When AlGa5N6 (space group R3) is calculated with r²SCAN, the lowest zone-center optical phonon frequency (negative if imaginary) is 148.6 1/cm, the linear CTE α_avg (300 K) is 3.424 ppm/°C, the average Grüneisen parameter at 300 K is 0.811, the isobaric heat capacity at 300 K is 205.6 J/(mol K) and the entropy at 298.15 K is 178.0 J/(mol K).

We ran PET-OMAD-S (machine-learned potential) on BCu2InSe4 (space group #82) and found that its lowest zone-center optical phonon frequency (negative if imaginary) is 58.93 1/cm, its linear CTE α_avg (300 K) is 8.248 ppm/°C, its average Grüneisen parameter at 300 K is 0.978, its isobaric heat capacity at 300 K is 182.88 J/(mol K) and its entropy at 298.15 K is 270.24 J/(mol K).

We ran PBEsol on orthorhombic FeTe2 (at 3 GPa) and found that its lowest zone-center optical phonon frequency (negative if imaginary) is 116.0 1/cm, its linear CTE α_avg (300 K) is 7.909 ppm/°C, its average Grüneisen parameter at 300 K is 1.530, its isobaric heat capacity at 300 K is 70.53 J/(mol K) and its entropy at 298.15 K is 90.99 J/(mol K). Experiment gives FeTe2 (Pnnm) at ambient pressure a heat capacity of 73.65 J/(mol K) (298.15 K, calorimetry). Experiment gives FeTe2 (ε, Pnnm) at ambient pressure a standard entropy of 23.94 cal/(mol K) (298 K).

When Ca4SeTe3 (space group #65) is calculated with r²SCAN, the lowest zone-center optical phonon frequency (negative if imaginary) is 62.83 1/cm, the linear CTE α_avg (300 K) is 15.35 ppm/°C, the average Grüneisen parameter at 300 K is 1.517, the isobaric heat capacity at 300 K is 196.48 J/(mol K) and the entropy at 298.15 K is 311.84 J/(mol K).

When MgP2Pb (space group #122) is calculated with PBEsol, the lowest zone-center optical phonon frequency (negative if imaginary) is 55.63 1/cm, the linear CTE α_avg (300 K) is 3.120 ppm/°C, the average Grüneisen parameter at 300 K is 0.349, the isobaric heat capacity at 300 K is 90.28 J/(mol K) and the entropy at 298.15 K is 129.16 J/(mol K).

We ran PBEsol on SiGe (space group Pmma) and found that its lowest zone-center optical phonon frequency (negative if imaginary) is 94.26 1/cm, its linear CTE α_avg (300 K) is 4.001 ppm/°C, its average Grüneisen parameter at 300 K is 0.579, its isobaric heat capacity at 300 K is 43.22 J/(mol K) and its entropy at 298.15 K is 51.52 J/(mol K).

When N3WY (space group #11) is calculated with r²SCAN, the lowest zone-center optical phonon frequency (negative if imaginary) is 80.48 1/cm, the linear CTE α_avg (300 K) is 4.131 ppm/°C, the average Grüneisen parameter at 300 K is 0.601, the isobaric heat capacity at 300 K is 91.60 J/(mol K) and the entropy at 298.15 K is 99.75 J/(mol K).

We ran r²SCAN on GaIn2N6Sc3 (space group #10) and found that its lowest zone-center optical phonon frequency (negative if imaginary) is 89.90 1/cm, its linear CTE α_avg (300 K) is 10.35 ppm/°C, its average Grüneisen parameter at 300 K is 2.182, its isobaric heat capacity at 300 K is 244.6 J/(mol K) and its entropy at 298.15 K is 240.6 J/(mol K).

We ran PET-OMAD-S (machine-learned potential) on Al4GaSb5 (space group #119) and found that its lowest zone-center optical phonon frequency (negative if imaginary) is 48.69 1/cm, its linear CTE α_avg (300 K) is 1.926 ppm/°C, its average Grüneisen parameter at 300 K is 0.210, its isobaric heat capacity at 300 K is 229.6 J/(mol K) and its entropy at 298.15 K is 348.5 J/(mol K).

When dhcp Cu is calculated with PET-OMAD-S (machine-learned potential), the lowest zone-center optical phonon frequency (negative if imaginary) is 77.40 1/cm, the linear CTE α_avg (300 K) is 15.56 ppm/°C, the linear thermal expansivity normal to the c-axis at 300 K is 14.79 ppm/°C, the α_c at 300 K is 17.10 ppm/°C, the average Grüneisen parameter at 300 K is 2.059 and the isobaric heat capacity at 300 K is 24.19 J/(mol K). When Cu (Fm-3m) is measured, the linear thermal expansion coefficient is 16.5 10⁻⁶/K (wire). When Cu (cubic, Fm-3m) is measured, the linear thermal expansion coefficient is 17 10⁻⁶/K (298 K). When Cu (fcc, Fm-3m) is measured, the Grüneisen parameter is 2.02 (298 K) and the heat capacity is 24.5 J/(mol K) (293 K).

We ran r²SCAN on Al2As3Ga (space group #20) and found that its lowest zone-center optical phonon frequency (negative if imaginary) is 82.05 1/cm, its linear CTE α_avg (300 K) is 4.944 ppm/°C, its average Grüneisen parameter at 300 K is 0.688, its isobaric heat capacity at 300 K is 134.46 J/(mol K) and its entropy at 298.15 K is 169.62 J/(mol K).

We ran r²SCAN on RuB (space group Immm) and found that its lowest zone-center optical phonon frequency (negative if imaginary) is 206.0 1/cm, its linear CTE α_avg (300 K) is 5.584 ppm/°C, its average Grüneisen parameter at 300 K is 1.668, its isobaric heat capacity at 300 K is 37.58 J/(mol K) and its entropy at 298.15 K is 33.90 J/(mol K).

We ran PBEsol on AuKS (space group #63) and found that its lowest zone-center optical phonon frequency (negative if imaginary) is 40.46 1/cm, its linear CTE α_avg (300 K) is 38.47 ppm/°C, its average Grüneisen parameter at 300 K is 1.190, its isobaric heat capacity at 300 K is 73.68 J/(mol K) and its entropy at 298.15 K is 131.13 J/(mol K).

We ran PBEsol on pyrite-type O2Os and found that its lowest zone-center optical phonon frequency (negative if imaginary) is 171.5 1/cm, its linear CTE α_avg (300 K) is 3.783 ppm/°C, its average Grüneisen parameter at 300 K is 1.291, its isobaric heat capacity at 300 K is 53.46 J/(mol K) and its entropy at 298.15 K is 45.36 J/(mol K). Measurements on O2Os (P42/mnm) find a standard entropy of 12.4 cal/(mol K) (298 K). Measurements on O2Os (rutile, P42/mnm) find a linear thermal expansion coefficient of 2.1 10⁻⁶/K (in the basal plane, 298 K). Measurements on O2Os (tetragonal, P42/mnm) find a heat capacity of 57.09 J/(mol K) (298 K).

We ran PET-OMAD-S (machine-learned potential) on AlAs2Ga2Sb (space group #8) and found that its lowest zone-center optical phonon frequency (negative if imaginary) is 66.29 1/cm, its linear CTE α_avg (300 K) is 5.060 ppm/°C, its average Grüneisen parameter at 300 K is 0.574, its isobaric heat capacity at 300 K is 139.14 J/(mol K) and its entropy at 298.15 K is 202.20 J/(mol K).

We ran PET-OMAD-S (machine-learned potential) on BaSb (space group #12) and found that its lowest zone-center optical phonon frequency (negative if imaginary) is 48.34 1/cm, its linear CTE α_avg (300 K) is 16.20 ppm/°C, its average Grüneisen parameter at 300 K is 1.341, its isobaric heat capacity at 300 K is 50.12 J/(mol K) and its entropy at 298.15 K is 100.56 J/(mol K).